ScTi2Zn3 (P4/mmm) by r²SCAN → enthalpy of formation -0.28 eV atom⁻¹
RhCuAl2 (P4/mmm) by PBEsol → enthalpy of formation -0.66 eV atom⁻¹
Sc3RhAu2 (P4/mmm) by r²SCAN → enthalpy of formation -0.91 eV atom⁻¹
In3AlO6 (R-3) by r²SCAN → enthalpy of formation -2.20 eV atom⁻¹
Pd3In (P63/mmc) by MS-PBEl (remark: doubtful: it includes the strain energy of another functional's geometry) → enthalpy of formation -0.44 eV atom⁻¹; vs measured: Pd3In (I4/mmm): formation enthalpy -212.6 kJ/mol (powder, 320 K, liquid-tin solution calorimetry)
VTaSi (I4/mmm) by LDA (remark: doubtful: it includes the strain energy of another functional's geometry) → enthalpy of formation -0.20 eV atom⁻¹
AsSO5 (P-1) by r²SCAN → enthalpy of formation -1.12 eV atom⁻¹
Na2NdPmTe4 (P2/m) by r²SCAN+rVV10 → enthalpy of formation -1.58 eV atom⁻¹
MgAlSiAs3 (C2221) by r²SCAN → enthalpy of formation -0.47 eV atom⁻¹
SrLa2AlThN3 (I4mm) by r²SCAN → enthalpy of formation -1.24 eV atom⁻¹
Cs2RuI6 (Fm-3m) by PBEsol → enthalpy of formation -0.93 eV atom⁻¹
C13H17NO2Se (P-1) by r²SCAN+rVV10 → enthalpy of formation -0.18 eV atom⁻¹
Na2Zn2SbAs (P-4m2) by SevenNet-l3i5 (machine-learned potential) → enthalpy of formation -0.25 eV atom⁻¹
Zn4TeSSe2 (Cm) by PET-OMat-S (machine-learned potential) → enthalpy of formation -0.65 eV atom⁻¹
Sc2InGaO6 (P-3m1) by LDA (remark: doubtful: it includes the strain energy of another functional's geometry) → enthalpy of formation -2.81 eV atom⁻¹
Y2Mg3P4 (P-6m2) by r²SCAN+rVV10 → enthalpy of formation -1.12 eV atom⁻¹
KAlO2 (Pbca) by r²SCAN → enthalpy of formation -2.81 eV atom⁻¹; vs measured: formation enthalpy -1141 kJ/mol (298 K)
Mg2Al2Se3Te2 (P-3m1) by GAM (remark: doubtful: it includes the strain energy of another functional's geometry) → enthalpy of formation -0.35 eV atom⁻¹
La8Si5Bi (I-4) by r²SCAN → enthalpy of formation -0.82 eV atom⁻¹
CsHg2InTe4 (I222) by PBEsol+D3(BJ) (remark: doubtful: it relaxed to a cell whose proportions differ from the given one's by over 8%) → enthalpy of formation -0.34 eV atom⁻¹
MgSc2HfO (P4/mmm) by mBEEF → enthalpy of formation -1.16 eV atom⁻¹
Ag2ZnBr2I2 (P1) by HSE06 → enthalpy of formation -0.72 eV atom⁻¹
Ag3Al5 (Cm) by r²SCAN+rVV10 → enthalpy of formation -0.02 eV atom⁻¹
Rb2AuAgTe2 (C2/m) by LDA (remark: doubtful: it includes the strain energy of another functional's geometry) → enthalpy of formation -0.52 eV atom⁻¹
ZnGaAlO4 (I-4) by SevenNet-0 (machine-learned potential) → enthalpy of formation -2.13 eV atom⁻¹
Sr3As2 (P-3m1) by RPA@r²SCAN (remark: doubtful: it includes the strain energy of another functional's geometry) → enthalpy of formation -1.26 eV atom⁻¹; vs measured: Sr3As2 (phase not stated): formation enthalpy -147.3 kcal/mol (298 K)
Al2AuZn3 (R-3m) by HSE06 (remark: doubtful: it includes the strain energy of another functional's geometry) → enthalpy of formation 0.05 eV atom⁻¹
LaCoGeO5 (Pbam), ISPIN = 1 by r²SCAN+U+rVV10 → enthalpy of formation -2.34 eV atom⁻¹
Rh3GaAl2 (P4/mmm) by r²SCAN → enthalpy of formation -1.02 eV atom⁻¹
FeNiPt8 (P2/m) by PET-OMat-S (machine-learned potential) → enthalpy of formation -0.09 eV atom⁻¹
OsP4 (C2221) by PBEsol → enthalpy of formation -0.43 eV atom⁻¹
Sc2N (R-3m) by HSE06+D3(BJ) → enthalpy of formation -1.47 eV atom⁻¹